Computed values

With GGA-PBEsol, we obtain for MgSbSe2I (C2/m) (-0.8% uniaxial strain along [100]) a static dielectric constant of 28.0.
Calculations on bismuth indate (Pnma, #62) with r²SCAN yield a static dielectric constant of 62.0. In the lab, BiInO3 (Pnma) shows a static permittivity of 45 (film, impedance analyser).
Calculations on CaLaAsSe (R3m, #160) with r2SCAN and r2SCAN+rVV10 yield a static dielectric constant of 18.3.
With GGA-PBEsol, we obtain for Ba4Se3Te (Pmmm) a static dielectric constant of 14.4.
Calculations on Sb2OSe2 (C2/m, #12) with r2SCAN and r2SCAN+rVV10 yield a static dielectric constant of 61.2.
With r²SCAN, we obtain for YAgS2 (P3m1, #156) a static dielectric constant of 13.4.
Calculations on PdSiTe3 (C2/m, #12) with r2SCAN and r2SCAN+rVV10 yield a static dielectric constant of 12.0.
With LDA, we obtain for ZnBeSe2 (I-42d, #122) a static dielectric constant of 9.0.
With r2SCAN+U and HSE06, we obtain for dysprosium chromate (I4122, #98) a static dielectric constant of 13.2.
With GGA-PBEsol, we obtain for Cs2RbIr3S6 (Cm, #8) a static dielectric constant of 11.5.
Calculations on BaAgBiTe3 (P21/m, #11) with r2SCAN and r2SCAN+rVV10 yield a static dielectric constant of 28.8.
Calculations on Zn2SiO5 (Imm2, #44) with r²SCAN yield a static dielectric constant of 5.6.